Q: What does DFT-r2SCAN give for MgTi(BO3)2 (space group R-3)?
A: The volume per atom is 9 Å³/atom.

Task: estimate the r2SCAN0 result for Heusler Co2TiSn (space group Fm-3m).
Answer: volume per atom 14 Å³/atom
When it is measured, the volume is 13.91 Å³/atom (diffraction).

Task: estimate the DFT-r2SCAN result for Ga6P2AsSb3 (space group P3m1) (+2% equibiaxial strain in (0001)).
Answer: volume per atom 26 Å³/atom

Task: estimate the SevenNet-l3i5 (machine-learned potential) result for Na5InO4 (space group P2/m).
Answer: volume per atom 14 Å³/atom